Compound	Symmetry	measured	Method	Spin part of the magnetisation [T]
L21 Co₂VAl	-	saturation moment per atom 0.4875 μB	r2SCAN + spin-orbit coupling	0.50
Ni₃PdPt₃	R3̄, no. 148	-	r2SCAN + spin-orbit coupling	0.50
CrVWO₆	P3̄1c, no. 163	-	r2SCAN + spin-orbit coupling	0.62
Mn₄Co₈Ga₃Ge	R3̄m, no. 166	-	r2SCAN + spin-orbit coupling	1.15
NbV₃Mn₄	Pmmm, no. 47	-	r2SCAN + spin-orbit coupling	0.19
Mn₄Co₃	R3̄, no. 148	-	r2SCAN + spin-orbit coupling	1.83
NaGdRe₄O₁₆·4H₂O	P4̄n2, no. 118	-	r2SCAN + spin-orbit coupling	0.18
CoNi3Rh3	P63/m	-	r2SCAN + spin-orbit coupling	1.08